First-principles data

When AgZnGaS3 in Cm is calculated with AFQMC on the volume (with the RPA's size correction), the bulk modulus by AFQMC is 68.8 GPa, the volume by AFQMC is 20.84 Å³ per atom and the correction by AFQMC to the volume is 1.2 %.
We ran AFQMC on the volume (with the RPA's size correction) on ThCN in C2/m and found that its bulk modulus by AFQMC is 105 GPa, its volume by AFQMC is 16.97 Å³ per atom and its correction by AFQMC to the volume is 0.1 %.
We ran AFQMC on the volume (with the RPA's size correction) on diamond cubic Si in Fd-3m and found that its bulk modulus by AFQMC is 99.6 GPa, its volume by AFQMC is 20.05 Å³ per atom and its correction by AFQMC to the volume is -0.6 %. Measurements on it find a bulk modulus of 98 GPa (cubic diamond, 298 K) and a volume of 20.02 Å³/atom (298 K, diffraction).